Simulation summary

| crystal | symmetry | case | theory | remark | result | experimental value |
|---|---|---|---|---|---|---|
| Ti$_4$InC$_2$Te | P-6m2 | - | r2SCAN | - | states at Fermi level with spin-orbit coupling 0.29 per eV per atom | - |
| SrYAgSe$_3$ | Pnma | - | HSE06 | - | computed least direct gap 2.19 eV; computed band gap with spin-orbit coupling 2.10 eV | - |
| Zr$_4$NbAl$_3$ | C2/m | - | r2SCAN | - | field gradient Vzz (Nb) -1.29 ×10²¹ V/m²; field gradient's asymmetry (Nb) 0.66; quadrupole coupling size (Nb) 9.96 MHz; highest NQR line (Nb) 1.60 MHz | - |
| Pnna SnWO4(010) on R-3 ZnSnF6(01-12) | - | - | r2SCAN+rVV10 | - | work of separation 0.46 J/m²; shortest distance across 2.80 Å; interface dipole -1.90 eV | - |
| PdPt$_5$Sn$_2$ | Pbam | - | r2SCAN | - | electrons per atom (filled shells, Sn 5p) 2.4; band centre from the Fermi level (filled shells, Sn 5p) -5.30 eV | - |
| (100)-oriented BaMgY$_2$O$_5$ surface | Immm | 3.8 Å film | mBEEF | - | computed smallest direct gap 2.920 eV | - |
| GaGeSi$_2$N$_5$ | P2$_1$/m | - | r2SCAN | - | volume 11.2 Å³/atom | - |
| 3R-tungsten disulfide | - | at 600 K | r2SCAN+rVV10 | - | lattice thermal conductivity 61 W/(m K); isotopically pure lattice thermal conductivity 70 W/(m K); lattice thermal conductivity in 100 nm grains 24 W/(m K); lattice thermal diffusivity 28 mm²/s; isochoric heat capacity 2.19 MJ/(m³ K); heat capacity weighted anharmonic linewidth percent of frequency 0.34 | - |
| ordered crystalline IGZO | - | neutral Va$_{O}$ (on the site with bonds of Ga 1.94, In 2.21, In 2.21, In 2.23 Å), neutral charge state | RPA+ on HSE06's orbitals | this method missed its lab check | formation energy (against half a free O2 molecule) 5.09 eV | - |
| (010)-oriented Zr$_2$Ta$_2$MoC$_5$ surface | Imm2 | 6.8 Å film | PET-OMat-S (machine-learned potential) | - | surface energy 1.28 J/m2 | - |
| Sr3PtBi2 | Pnma | - | r2SCAN+rVV10 | - | states at Fermi level with spin-orbit coupling 0.04 per eV per atom | - |
| FeZr$_2$F$_{11}$ | Ibam | - | r2SCAN+U | - | mean Bader charge (Fe) 2.20 e; mean Bader charge (Zr) 2.91 e; mean Bader charge (F) -0.73 e | - |
| ScSnF$_7$ | P2$_1$/c | - | r2SCAN | - | mean phonon frequency (Sc) 281 cm-1; mean phonon frequency (Sn) 229 cm-1; mean phonon frequency (F) 310 cm-1 | - |
| MgNb$_2$Rh$_3$ | P4/mmm | - | HSE06 | - | formation energy -0.58 eV/atom | - |
| Ga$_5$AlP$_3$Sb$_3$ | Pmm2 | neutral P$_{Ga}$ (site 1 of 5), 24-atom cell, from the pure elements | PBEsol | - | formation energy 1.75 eV | - |
| (100)-oriented CdHg$_4$S$_2$Se$_3$ surface | Imm2 | 4.3 Å film | LDA | doubtful: it includes the strain energy of another functional's geometry | surface energy 0.29 J/m2 | - |
| silver nitrate | R3c | - | r2SCAN | - | largest Pockels coefficient 8.58 pm/V; largest n3r 64.1 pm/V; largest n3r over the permittivity along the field 8.56 pm/V | - |
| O3-sodium titanium disulfide | - | neutral H$_{i}$, 28-atom cell, from the pure elements | rev-vdW-DF2 | doubtful: it includes the strain energy of another functional's geometry | formation energy 1.07 eV | - |
| monoclinic ZrO2 | P21/c | Cl on O's site next to interstitial O | HSE06 | - | transition level above valence band (+1/-1) 2.12 eV; transition level below conduction band (+1/-1) 3.09 eV; transition level above valence band (-1/-2) 5.09 eV; transition level below conduction band (-1/-2) 0.11 eV | - |
| CaHgO2 | R-3m | - | r2SCAN | - | quadrupole coupling size (O) 8.29 MHz; highest NQR line (O) 2.49 MHz | - |
| Hg$_6$SnP$_4$Cl$_6$ | P2$_1$3 | - | r2SCAN | - | energy above hull 0.0 meV/atom; cohesive energy 2.22 eV/atom; density 6.42 g/cm³; formation energy with spin-orbit coupling -0.614 eV/atom | - |
| Na$_3$HoTm$_2$S$_6$ | C2/m | - | r2SCAN | - | electron effective mass 0.54 m_e | - |
| Ba2Pd6AgSb | C2/m | - | r2SCAN | - | field gradient Vzz (Sb) -13.0 ×10²¹ V/m²; field gradient's asymmetry (Sb) 0.37; quadrupole coupling size (Sb) 171 MHz; highest NQR line (Sb) 50.0 MHz | - |
| LaCu$_{10}$Ag | Pmmm | - | r2SCAN | - | width of hyperbolic range 0.00 eV; mean interband ε2 from 800 to 2500 nm 54 | - |
| magnesium metaphosphate | C2/c | - | r2SCAN | - | electrons per atom (filled shells, P 3p) 1.1; band centre from the valence band top (filled shells, P 3p) -5.68 eV; electrons per atom (filled shells, O 2p) 5.1; band centre from the valence band top (filled shells, O 2p) -2.81 eV | - |
| Ti$_2$Co$_3$Al$_3$ | P4mm | - | HSE06 | - | density of states within about 0.4 eV of the Fermi level 0.396 states/eV per atom | - |
| tungsten diselenide | P-6m2 | +1.5% biaxial strain in the (0001) plane | GFN1-xTB (tight binding) | doubtful: it relaxed to a cell whose proportions differ from the given one's by over 8% | volume 19.9 Å³/atom | unstrained WSe2 (P63/mmc): volume 20.15 Å³/atom (diffraction) |
| NbSeBr3 | P2/c | - | r2SCAN+rVV10 | - | energy above hull 0.0 meV/atom; cohesive energy 3.77 eV/atom; density 4.83 g/cm³ | - |
| (001)-oriented La$_8$Al$_2$Ge surface | C2/m | 13.4 Å film | HSEsol | - | density of states within about 0.2 eV of the Fermi level 0.742 states/eV per atom | - |
| Sc$_6$GaBi$_2$ | P-62m | - | r2SCAN | - | formation energy -0.63 eV/atom | - |
| Pb3TaHf2O9 | P-3m1 | - | MVS | - | density of states within about 0.4 eV of the Fermi level 0.305 states/eV per atom | - |
| Tm2O2(CN2) | P-3m1 | - | r2SCAN | - | mean Bader charge (Tm) 2.18 e; mean Bader charge (C) 1.77 e; mean Bader charge (O) -1.41 e; mean Bader charge (N) -1.66 e | - |